Simulation summary

| Formula | Symmetry | Functional | Remark | Result | expt. |
|---|---|---|---|---|---|
| Ga2InN3 | Cmc2_1 | HSE06 hybrid DFT | - | ion-clamped dielectric constant 5.67; n 2.38; birefringence 0.029; optical reflectivity at photon energies below Eg 0.167; optical polarizability 11.0 Å³ per formula unit | Ga2InN3 (alloy, P63mc): electronic permittivity 5.48 (film, NIR-UV spectroscopic ellipsometry) |
| O5Pd2Y2 | P4_2/m | HSE06 hybrid DFT | - | ion-clamped dielectric constant 5.45; n 2.33; birefringence 0.243; optical reflectivity at photon energies below Eg 0.160; optical polarizability 16.0 Å³ per formula unit | - |
| LaCrTiO6 | P-31c | r2SCAN+U and HSE06 | has imaginary modes | ion-clamped dielectric constant 5.64; n 2.38; birefringence 0.367; optical reflectivity at photon energies below Eg 0.166; optical polarizability 16.5 Å³ per formula unit; highest polar LO phonon frequency 783 1/cm | - |
| GeO5Sc2 | C2/c | HSE06 hybrid DFT | - | ion-clamped dielectric constant 3.52; n 1.88; birefringence 0.031; optical reflectivity at photon energies below Eg 0.093; optical polarizability 10.9 Å³ per formula unit | - |
| H14Mg3Yb4 | P-62m | HSE06 hybrid DFT | - | ion-clamped dielectric constant 5.10; n 2.26; birefringence 0.051; optical reflectivity at photon energies below Eg 0.149; optical polarizability 30.0 Å³ per formula unit | - |
| PRhS | P2_13 | HSE06 hybrid DFT | - | ion-clamped dielectric constant 13.8; n 3.72; birefringence 0.000; optical reflectivity at photon energies below Eg 0.332; optical polarizability 8.79 Å³ per formula unit | - |
| helvite (Be3Mn4O12SSi3) | - | r2SCAN+U and HSE06 | - | ion-clamped dielectric constant 2.97; ε_ion 3.64; n 1.72; birefringence 0.000; optical reflectivity at photon energies below Eg 0.071; optical polarizability 27.0 Å³ per formula unit | refractive index 1.739 (helvite, at 589 nm) |
| Cl3CsMn | R-3m | r2SCAN+U+rVV10 and HSE06 | - | ion-clamped dielectric constant 2.96; ε_ion 4.39; n 1.72; birefringence 0.033; optical reflectivity at photon energies below Eg 0.070; optical polarizability 13.0 Å³ per formula unit | refractive index 1.693 (I, at 629 nm, in the basal plane) |
| C7H3N2NaO6 | P3_121 | HSE06 hybrid DFT | - | ion-clamped dielectric constant 2.70; n 1.64; birefringence 0.027; optical reflectivity at photon energies below Eg 0.059; optical polarizability 17.7 Å³ per formula unit | - |
| O11P2Te3 | P2_1/c | r2SCAN meta-GGA | - | ion-clamped dielectric constant 3.74; ε_ion 11.3; n 1.93; birefringence 0.114; optical reflectivity at photon energies below Eg 0.101; optical polarizability 25.7 Å³ per formula unit | - |
| AgF5Sc | Immm | HSE06 hybrid DFT | - | ion-clamped dielectric constant 2.47; n 1.57; birefringence 0.151; optical reflectivity at photon energies below Eg 0.050; optical polarizability 8.41 Å³ per formula unit | - |
| Ho2O2Se | P-3m1 | r2SCAN meta-GGA | - | ion-clamped dielectric constant 5.10; ε_ion 8.06; n 2.26; birefringence 0.001; optical reflectivity at photon energies below Eg 0.149; optical polarizability 11.7 Å³ per formula unit | - |